Simulation summary

compound & symmetry & case & theory & remark & result & experiment \\
\hline
MgVB4 & P6/mmm & - & r2SCAN & - & 3d-projected local density of states at the Fermi level per eV per vanadium atom 0.63; 2p-projected local density of states at the Fermi level per eV per boron atom 0.092 & - \\
film of ZrSe$_{3}$ (001) on GaF$_{3}$ (01$\bar{1}$2) & - & - & r²SCAN+rVV10 with HSE06 band edges & - & valence band step from the substrate to the film 7.22 eV; conduction band step from the substrate to the film 0.402 eV & - \\
Ba2 S4 Sn1 & P2$_{1}$/c & - & r²SCAN+rVV10 & - & bulk modulus K 38 GPa & - \\
Rh4InSn6 & I-42m & (001) surface, 9.7 Å film & PBEsol & - & calculated bandgap energy 0.0 eV & - \\
BiScIn2O6 & R3 & - & r2SCAN & signs depend on the cell's orientation & Pockels tensor component r$_{13}$ (electronic part) -0.14 pm/V; Pockels tensor component r$_{33}$ (electronic part) 0.15 pm/V; Pockels tensor component r$_{22}$ (electronic part) 0.05 pm/V; Pockels tensor component r$_{11}$ (electronic part) 0.12 pm/V; Pockels tensor component r$_{51}$ (electronic part) -0.14 pm/V; Pockels tensor component r$_{41}$ (electronic part) 0.00 pm/V & - \\
Ga2 Mn1 Zr1 & P4/mmm & - & r2SCAN & - & magnitude of the Mn quadrupole coupling constant 46.1 MHz; position of the highest-frequency peak in the manganese NQR spectrum 13.8 MHz; Ga-site V$_{zz}$ 7.88 ×10²¹ V/m²; EFG asymmetry parameter η at the Ga site 0.80; magnitude of the Ga quadrupole coupling constant 32.6 MHz; position of the highest-frequency peak in the gallium NQR spectrum 18.0 MHz & - \\
Co2 Fe3 Ni3 Pd4 & Pmm2 & neutral V$_{\mathrm{Pd}}$ center (site 2 of 4), calculated in a cell of 48 atoms & r2SCAN & - & DOS near E$_{F}$ (about ±0.4 eV) 0.599 states/eV per atom; spin polarization near E$_{F}$ -53.82 %; total spin moment m$_{s}$ of the cell 66.7 Bohr magnetons; highest spin magnetic moment among all atomic sites 3.397 Bohr magnetons & - \\
Ir2 Mo1 & Cmcm & - & r2SCAN & - & DOS at E$_{F}$ with SOC 0.67 per eV per atom & - \\
Ag1 Bi1 O2 & C2/m & - & r2SCAN & - & NN Ag–O separation 2.05 Å; NN Bi–O separation 2.13 Å & - \\
C1 In1 Nb2 & R$\bar{3}$m & - & r2SCAN & - & bulk modulus K 163 GPa & - \\
F1 Sc1 Se1 & C2/m & - & rSCAN & - & orientationally averaged effective hole mass (harmonic average) 0.721 mₑ & - \\
Ag2 Br6 Li1 Pd1 & P1 & - & r²SCAN+rVV10 & - & energy separation to the next valence band of the same spin 0.02 eV & - \\
Pb1 S2 & I4/mcm & - & r²SCAN + spin-orbit coupling & The undoped crystal's own electrons and holes change the coefficient by 10 μV/K or more up to 10¹⁸ per cm³ at 300 K, up to 10¹⁹ at 600 K and up to 10¹⁹ at 900 K, and the second set's often at heavier doping and lower temperature too. Those values, of which some even have their sign reversed, hang on the gap, and on giving electrons and holes the same relaxation time. r2SCAN usually makes a gap too narrow. HSE06 gives these bands a gap of 0.25 eV & ratio of electrical conductivity to relaxation time at 300 K without doping 0.48 ×10¹⁸ per Ω m s; ratio of electrical conductivity to relaxation time at 600 K without doping 1.8 ×10¹⁸ per Ω m s; ratio of electrical conductivity to relaxation time at 900 K without doping 3.6 ×10¹⁸ per Ω m s & - \\
amorphous 42.4SiO$_{2}$·40HfO$_{2}$·17.6La$_{2}$O$_{3}$ & - & - & r2SCAN & a learned potential made the glass & static dielectric constant 14.759 & - \\
La2 O2 Se1 & P$\bar{3}$m1 & holes & HSE06 + spin-orbit coupling & - & maximum S²σ/τ at 300 K 5.1 ×10¹⁰ W/(m K² s); maximum S²σ/τ at 600 K 13 ×10¹⁰ W/(m K² s); maximum S²σ/τ at 900 K 25 ×10¹⁰ W/(m K² s) & - \\
BaSr2Ag3 & P4/mmm & - & r2SCAN & - & density of states at the Fermi energy 0.79 per eV per atom & - \\
Ga1 Se2 Ta4 Te6 & Imm2 & - & r²SCAN+rVV10 & - & magnetic moment 0.1 μB/atom & - \\
quartz-type GaAsO$_{4}$ & - & Mo$_{\mathrm{As}}$ center & r²SCAN with HSE06 band edges & further charges may be stable & emission FWHM at 300 K for hole capture in charge state -1 0.85 eV & - \\
Pt3 Ti1 & I4/mmm & - & r²SCAN-L & - & volume per atom 15 A^3/atom & Pt3 Ti1 (P-3m1): volume = 14.61 Å³/atom (diffraction) \\
(211)-oriented Cu1 In4 Li1 surface & I4/mcm & - & r2SCAN & - & vacuum work function 3.7 eV & - \\
Mn2 Sc1 Si2 & I4/mmm & - & r2SCAN & - & ratio of absorption cross-section to particle volume for a small sphere suspended in water at wavelengths of 400 to 700 nm 16 μm²/μm³; ratio of absorption cross-section to particle volume for a small sphere suspended in water at wavelengths of 700 to 1350 nm 4.9 μm²/μm³ & - \\
Br1 H2 I3 Tl2 & Fmm2 & +1% (001) biaxial strain & PET-MAD-S 1.6 (machine-learned potential) & - & volume per atom 33 A^3/atom & - \\
O6 Sc2 Te1 & P4$_{2}$/mnm & Te$_{\mathrm{Sc}}$ center, at the defect's most favorable μ limit & r²SCAN with HSE06 band edges & further charges may be stable & defect formation energy at mid-gap 1.08 eV & - \\
As1 Ba3 N1 & C2/m & conduction electrons & r²SCAN + spin-orbit coupling & - & maximum PF/τ at 300 K with a Seebeck coefficient of at least 100 μV/K in magnitude 7.9 ×10¹⁰ W/(m K² s) & - \\
F6 Pd1 Sn1 & R$\bar{3}$ & +0.75% (0001) biaxial strain & mBEEF & - & DOS near E$_{F}$ (about ±0.2 eV) 0.776 states/eV per atom; strain energy -0.244 meV atom⁻¹; average in-plane stress (σ$_{xx}$ + σ$_{yy}$)/2 (tensile > 0) 0.136 GPa & - \\
Rb3Cu3As2 & R-3m & - & r²SCAN+rVV10 shifted to the HSE06 gap & - & refractive index at 589 nm (E ⊥ c) 3.28; refractive index for 589 nm light polarised parallel to the c-axis 2.82 & - \\
Fe10 Lu1 V2 & Immm & - & r2SCAN & - & calculated bandgap energy 0.0 eV & - \\
Hf4 N5 Sc1 & I4/m & - & r2SCAN & - & Sc RMS displacement per axis at 298 K 0.056 Å; Hf RMS displacement per axis at 298 K 0.051 Å; N RMS displacement per axis at 298 K 0.060 Å & - \\
orthorhombic PrScO$_{3}$ & - & absolute temperature 600 K & r2SCAN & - & 50% thermal conductivity accumulation frequency 57 cm^-1; 90% thermal conductivity accumulation frequency 251 cm^-1 & - \\
F8 O1 W2 & C2/m & +1.2% (001) biaxial strain & rVV10 & - & lowest ω$_{opt}$(Γ) (< 0 if imaginary) 30.18 cm^-1 & - \\
ordered Hf$_{0.75}$Ti$_{0.25}$P & P3m1 & - & r2SCAN & - & spectral reflectance R(λ) at 450 nm 42 %; spectral reflectance R(λ) at 550 nm 50 %; spectral reflectance R(λ) at 633 nm 54 %; spectral reflectance R(λ) at 650 nm 54 % & - \\
Fm-3m Na2O(111) on Fm-3m Li2S(111) & - & - & r²SCAN+rVV10 & - & interfacial work of separation 1.16 J/m2; d$_{min}$ (film–substrate) 1.90 Å; interface dipole barrier -0.963 eV & - \\